DFT results

crystal	symmetry	case	lab value	theory	result
trigonal CdHgSSe	P3m1, #156	-	-	r2SCAN+D3(BJ)	hole eff. mass (directional harmonic avg.) 0.127 m_e
ZnTe with 5% CdTe, doped with 10^19.85 cm⁻³ P, grown at 1000 °C with anion share 0.4	-	-	-	HSE (33% exchange) defect energies with mass action	log10 of the hole concentration in cm⁻³ 19.84; log₁₀(compensating charge density/cm⁻³) 18.11; dopant supersaturation 0.245 eV
orthorhombic ClF5	Cmc2_1, #36	-	-	r2SCAN+rVV10	magnetic moment per atom 0.00 Bohr magnetons per atom
BiCu2BS4	Ama2	-	-	PBE	magnetic moment per atom 0.00 Bohr magnetons per atom
theta-TaN	-	uniaxial [0001] strain of +3%	unstrained TaN (P-6m2): volume 10.78 Å³/atom (diffraction)	PBEsol	mean atomic volume 10.8 Å³ per atom
rhombohedral Ag2Ge2O3	R-3m, #166	under 6 GPa pressure	-	PET-OMAD-S (machine-learned potential)	frequency of the lowest Γ-point optical mode (negative values denote imaginary frequencies) -155.4 1/cm
monoclinic BiBO3	P2/c, #13	-	-	HSE06+D3	calculated E_g (direct) 4.04 eV; bandgap calculated with spin–orbit coupling (SOC) 3.29 eV; ρ 7.01 g/cm^3; formation energy with respect to competing phases 41 meV atom⁻¹
tetragonal Be2PtSe3	P-4m2, #115	temperature: 300	-	r2SCAN	largest principal value of the r2SCAN BTE lattice thermal conductivity tensor at room temperature 39.09 W m⁻¹ K⁻¹; lattice thermal conductivity along the least conductive direction at room temperature (r2SCAN) 9.75 W m⁻¹ K⁻¹; maximum-to-minimum directional phonon thermal conductivity ratio at room temperature from the r²SCAN functional 4.0; isotopically pure average lattice thermal conductivity at room temperature (r2SCAN, BTE) 35.18 W m⁻¹ K⁻¹; mode-averaged phonon linewidth normalized by frequency at room temperature with the r2SCAN meta-GGA 0.3 %; r2SCAN BTE coherent share of κ_lat at room temperature 0.0 %
gamma TiAl	-	-	-	r2SCAN	frequency of the lowest Γ-point optical mode (negative values denote imaginary frequencies) 280.2 1/cm
CdIn3	P63/mmc	-	-	PBE	mean atomic volume 26.3 Å³ per atom
tetragonal ZrFe2Ge2	I4/mmm, #139	-	-	r2SCAN	ρ 7.51 g/cm^3; cohesive energy 4.91 eV/atom; density of states at the Fermi level 0.275 per eV per atom
cubic Rb4Cl3F	Pm-3m, #221	-	-	PBEsol	bulk modulus B 18 GPa